Computed values

[r2SCAN] cubic LiPt2 [Fd-3m]: theoretical density = 13.14 g/cm^3, formation energy with respect to competing phases = 74 meV/atom, cohesive energy of the solid = 4.78 eV atom⁻¹, density of states at the Fermi level = 0.35 per eV per atom
[r2SCAN+rVV10] orthorhombic Sr2TlN [Cmcm]: volume per atom = 25.8 Å^3/atom
[PBE] tetragonal AlCu [P4/nmm], on the lattice of TiCu: near-Fermi-level density of states (DOS, window half-width ≈ 0.2 eV) = 0.311 states/eV per atom, mean Fermi velocity ⟨vF⟩ = 8.179 10⁵ m/s
[r2SCAN] K2HfAs6O12 [P21/c]: theoretical density = 3.65 g/cm^3, formation energy with respect to competing phases = -4 meV/atom, cohesive energy of the solid = 4.61 eV atom⁻¹
[PBE+D3(BJ)] cuprite (Cu2O) (remark: without LO-TO splitting): highest-frequency Γ mode without LO–TO splitting = 639 cm-1 [observed: highest zone-centre phonon 605 cm⁻¹ (cuprite, single crystal, infrared reflectance with Kramers-Kronig transformation)]
[r2SCAN] rhombohedral Li2Ca2(CO3)3 [R3]: formation energy per atom = -2.25 eV atom⁻¹
[r2SCAN+rVV10] tetragonal CsSnF5 [P4/mmm]: theoretical density = 4.02 g/cm^3, formation energy with respect to competing phases = 20 meV/atom, cohesive energy of the solid = 4.16 eV atom⁻¹
[PBEsol] AlB2N2P [I-4m2], -2.4% biaxial strain in the (001) plane: out-of-plane strain ε⊥ for the (001) orientation = 1.623 %